* NaCl-type YSb: HSE06+SOC undoped electrical conductivity over relaxation time at room temperature 98 ×10¹⁸ per Ω m s, undoped electrical conductivity over relaxation time at 600 K 99 ×10¹⁸ per Ω m s, undoped electrical conductivity over relaxation time at 900 K 100 ×10¹⁸ per Ω m s
* Co2Ni3Ir (Cmmm, No. 65): r²SCAN 450 nm reflectance 65 %, 550 nm reflectance 65 %, 633 nm reflectance 66 %, 650 nm reflectance 67 %
* Nb2V5W4 (P-1): r²SCAN elastic constant C24 1.1 GPa, elastic constant C25 14.9 GPa, elastic constant C26 10.9 GPa, elastic constant C34 -1.6 GPa, elastic constant C35 -18.0 GPa, elastic constant C36 -14.1 GPa
* Ba3Hf2Se7 (I4/mmm, No. 139), hole carriers: HSE06+SOC peak relaxation-time-normalized power factor at room temperature 10 ×10¹⁰ W/(m K² s), peak relaxation-time-normalized power factor at 600 K 27 ×10¹⁰ W/(m K² s), peak relaxation-time-normalized power factor at 900 K 41 ×10¹⁰ W/(m K² s)
* GeSi2C2Sn (P3m1, No. 156), +3.6% shear deformation between [1-100] and [11-20]: MVS DOS near E_F (about ±0.2 eV) 0.112 states/eV per atom
* Ta11Nb5 (Pm, No. 6): r²SCAN (remark: metallic, and in good metals electrons carry most of the heat) Pugh's ratio B/G 3.52, speed of sound (longitudinal) 4.36 km/s, transverse elastic wave velocity v_t 1.98 km/s, average elastic wave velocity v_m 2.23 km/s, θ_D 253 K, minimum lattice thermal conductivity 0.67 W/(m K)
* palmierite-type strontium orthovanadate (01-15) on tetragonal copper gallium diselenide (103): r2SCAN+rVV10 ideal work of separation 0.952 J m-2, minimum interfacial distance 1.94 angstrom, interfacial dipole energy -1.87 eV
* MoCo2 (Cmcm, No. 63): r²SCAN (remark: without LO-TO splitting) maximum zone-center phonon frequency (no LO-TO splitting) 291 cm^-1
* MgPd2Ga2 (P4/mbm, No. 127): r²SCAN DOS(E_F) 0.20 per eV per atom
* CdSn2Sb2 (01-15) (R-3m, No. 166): r2SCAN+rVV10 work function Φ 4.31 eV
* Cd2GeSiP4 (I-4, No. 82), Al_Si center, Δμ at the growth limit of lowest defect ΔH_f: r2SCAN with HSE06 band edges formation energy for E_F in the middle of the band gap 0.12 eV
* AgHS (Aem2, No. 39), under biaxial strain of +1.5% in the (100) plane, other dimensions fixed: SCAN calculated minimum direct band gap 2.734 eV
* L1₂-ordered Pt3Ag, Y_Ag center, x_Y = 25%: LDA DOS near E_F (about ±0.4 eV) 0.882 states/eV per atom
* Li4Sc3NpSe8 (R-3m, No. 166): r²SCAN nearest-neighbour Li–Se distance 2.71 angstrom, nearest-neighbour Sc–Se distance 2.73 angstrom, nearest-neighbour Np–Se distance 2.87 angstrom
* Y2Cl3 (C2/m): an optimally tuned hybrid (PBE-based) tuned short-range Fock exchange fraction α 6.4 %, ⟨r²⟩ − ⟨r⟩² of the Wannier function used for tuning 5.10 Å²
* LiZn2Mn3O8 (C2/m, No. 12): r2SCAN+U effective density of states in the valence band at room temperature 3.8e+19 per cm³, valence-band separation E_v1 − E_v2 within the VBM spin channel 0.86 eV, absolute energy difference between the majority- and minority-spin VBMs 1.20 eV
* CuInW2O8 (C2/c, No. 15): r²SCAN cell volume per atom 11.6 Å3/atom [experimental value: volume = 11.68 Å³/atom (diffraction)]
* BeVS3 (C2221, No. 20): r2SCAN+rVV10 net magnetic moment μ 0.00 μB per atom
* Ba3SnO5 (I4/mcm, No. 140): r²SCAN calculated band gap E_g 1.95 eV
* MgTa2O6 (Pbcn, No. 60), Co_Mg center: r2SCAN with HSE06 band edges (remark: further charges may be stable) number of unpaired electrons (q = +3) 2, number of unpaired electrons (q = +2) 1, number of unpaired electrons (q = 0) 3, number of unpaired electrons (q = -1) 2
* Ba2BiInO6 (Fm-3m, No. 225): r2SCAN+SOC (remark: The undoped crystal's own electrons and holes change the coefficient by 10 μV/K or more up to 10¹⁹ per cm³ at 300 K, up to 10²⁰ at 600 K and up to 10²¹ at 900 K, and the second set's often at heavier doping and lower temperature too. Those values, of which some even have their sign reversed, hang on the gap, and on giving electrons and holes the same relaxation time. r2SCAN usually makes a gap too narrow. HSE06 gives these bands a gap of 0.89 eV) thermopower of the undoped material at room temperature assuming DOS-proportional scattering -125 uV/K, thermopower of the undoped material at 600 K assuming DOS-proportional scattering -73 uV/K, thermopower of the undoped material at 900 K assuming DOS-proportional scattering -59 uV/K
* La3Cu (P4/mmm, No. 123): r²SCAN resistivity–mean free path product in the basal plane 9.244 10⁻¹⁶ Ω m², ρλ product along [001] 15.11 10⁻¹⁶ Ω m²
* ZnIn4P4S (R3m): HSE06 calculated band gap E_g 1.38 eV
* C14H10Br2Cu2N4 (P21/c): r2SCAN+rVV10 effective mass of holes at 11° to the c-axis 7.2 m_0, effective mass of holes at 11° to the bc-plane normal 38 m_0